Within DFT (LDA), ZrSi2N3 (space group #164) is found to have a DOS within ~0.2 eV of E_F of 0.256 states/eV per atom.
Within TPSS, tantalum carbide (TaC2) (space group #191) (lattice parameters set to TaB2 values) is found to have a DOS within ~0.2 eV of E_F of 0.466 states/eV per atom and a ⟨v_F⟩ of 8.067 10⁵ m/s.
Within PW91, hcp Mg (space group P63/mmc) is found to have a DOS within ~0.2 eV of E_F of 0.423 states/eV per atom.
the Pt-Cu-Al compound PtCuAl2 (space group #123) was studied in DFT-PBE, where its DOS within ~0.2 eV of E_F equals 0.256 states/eV per atom and its ⟨v_F⟩ equals 10.17 10⁵ m/s.
δ-AuSn (space group #194) was studied in PBE+D3(BJ), where its DOS within ~0.2 eV of E_F equals 0.331 states/eV per atom and its ⟨v_F⟩ equals 11.44 10⁵ m/s.
Within DFT-r2SCAN, the Ti-Ag-Al compound TiAgAl2 (space group #156) is found to have a DOS within ~0.2 eV of E_F of 0.888 states/eV per atom, a ⟨v_F⟩ of 2.421 10⁵ m/s, a direction-averaged Drude plasma frequency of 3.641 eV, a basal-plane Drude plasma energy ħω_p of 3.771 eV, an unscreened plasma frequency along c of 3.364 eV and a ρ × λ (directional average) of 11.55 10⁻¹⁶ Ω m².
the Nb-Co-Ga compound NbCo2Ga (space group #123) was studied in PW91, where its DOS within ~0.2 eV of E_F equals 0.709 states/eV per atom and its ⟨v_F⟩ equals 3.923 10⁵ m/s.
Within DFT-r2SCAN, rocksalt TiC (ε_biax = +1.6% in the (001) plane, all other strains zero) is found to have a DOS within ~0.2 eV of E_F of 0.131 states/eV per atom, a direction-averaged Drude plasma frequency of 3.745 eV, a basal-plane Drude plasma energy ħω_p of 3.749 eV, an unscreened plasma frequency along c of 3.737 eV, a ρ × λ (directional average) of 24.00 10⁻¹⁶ Ω m² and a product of resistivity and electron mean free path in the ab plane of 24.17 10⁻¹⁶ Ω m².
Within DFT-PBEsol, zirconium hafnium niobium nitride (ZrHfNb2N4) (space group #187) is found to have a DOS within ~0.2 eV of E_F of 0.362 states/eV per atom, a G_Hill of 173.6 GPa, a Young's modulus E in the Hill approximation of 437.1 GPa, a C11 of 549.6 GPa, a C12 of 184.5 GPa and a C13 of 163.2 GPa.
Within DFT-PBEsol, MoReS2Se2 (space group P-6m2) is found to have a DOS within ~0.2 eV of E_F of 0.376 states/eV per atom.
A (110)-oriented film of Li-Pd-Sn compound LiPd2Sn (thickness ~9 Å, Hf replacing the outermost Sn atoms) was studied in DFT-r2SCAN (remark: doubtful), where its DOS within ~0.2 eV of E_F equals 0.461 states/eV per atom.
FeB-type HfSi (space group #62) was studied in DFT-PBE, where its DOS within ~0.2 eV of E_F equals 0.221 states/eV per atom.
Heusler LiNi2Sn was studied in DFT-PBEsol, where its DOS within ~0.2 eV of E_F equals 0.606 states/eV per atom, its ⟨v_F⟩ equals 5.362 10⁵ m/s, its G_Hill equals 29.17 GPa, its Young's modulus E in the Hill approximation equals 81.26 GPa, its C11 equals 131.6 GPa and its C12 equals 123.7 GPa.
Within rev-vdW-DF2, a two-dimensional (2D) nanosheet of Ti2Te2P (2L, parallel, top-layer Te over bottom-layer P) is found to have a DOS within ~0.2 eV of E_F of 0.473 states/eV per atom.
Within DFT-PBEsol, Ca2N (space group R-3m) is found to have a DOS within ~0.2 eV of E_F of 0.299 states/eV per atom, a ⟨v_F⟩ of 4.594 10⁵ m/s, a direction-averaged Drude plasma frequency of 2.690 eV, a basal-plane Drude plasma energy ħω_p of 3.225 eV, an unscreened plasma frequency along c of 0.952 eV and a ρ × λ (directional average) of 31.48 10⁻¹⁶ Ω m². When Ca2N (R-3m) is measured, the plasma energy is 2.78 eV (Drude-Lorentz fit to reflectivity).
the Cu-Ru compound CuRu3 (space group #123) was studied in DFT-PBEsol, where its DOS within ~0.2 eV of E_F equals 1.227 states/eV per atom, its ⟨v_F⟩ equals 3.958 10⁵ m/s, its G_Hill equals 139.6 GPa, its Young's modulus E in the Hill approximation equals 359.1 GPa, its C11 equals 488.6 GPa and its C12 equals 155.5 GPa.
hcp La (space group P63/mmc) (at 8 GPa) was studied in DFT-PBEsol (remark: doubtful), where its DOS within ~0.2 eV of E_F equals 1.397 states/eV per atom.
the Na-Zn compound Na2Zn (space group #140) was studied in optB88-vdW, where its DOS within ~0.2 eV of E_F equals 0.369 states/eV per atom, its G_Hill equals 12.52 GPa, its Young's modulus E in the Hill approximation equals 31.51 GPa, its C11 equals 32.45 GPa, its C12 equals 17.14 GPa and its C13 equals 11.97 GPa.
Within AM05, the Ag-Ga compound Ag2Ga3 (space group #164) is found to have a DOS within ~0.2 eV of E_F of 0.407 states/eV per atom.
Within DFT-r2SCAN, W2IrCu (space group Pmm2) is found to have a DOS within ~0.2 eV of E_F of 0.609 states/eV per atom, a ⟨v_F⟩ of 4.200 10⁵ m/s, a direction-averaged Drude plasma frequency of 5.037 eV and a ρ × λ (directional average) of 9.876 10⁻¹⁶ Ω m².
The (010) face of monoclinic CuF2 (11.6 Å slab) was studied in DFT-PBE, where its DOS within ~0.2 eV of E_F equals 0.786 states/eV per atom.
Within revPBE, lanthanum ruthenium silicide (LaRuSi3) (space group #107) is found to have a DOS within ~0.2 eV of E_F of 0.362 states/eV per atom.
delta-WC (at 7.5 GPa) was studied in DFT (LDA), where its DOS within ~0.2 eV of E_F equals 0.147 states/eV per atom, its direction-averaged Drude plasma frequency equals 3.508 eV, its basal-plane Drude plasma energy ħω_p equals 3.569 eV, its unscreened plasma frequency along c equals 3.383 eV, its ρ × λ (directional average) equals 23.15 10⁻¹⁶ Ω m² and its product of resistivity and electron mean free path in the ab plane equals 21.86 10⁻¹⁶ Ω m².
hexagonal close-packed Os was studied in DFT-r2SCAN, where its DOS within ~0.2 eV of E_F equals 0.573 states/eV per atom and its ⟨v_F⟩ equals 8.195 10⁵ m/s.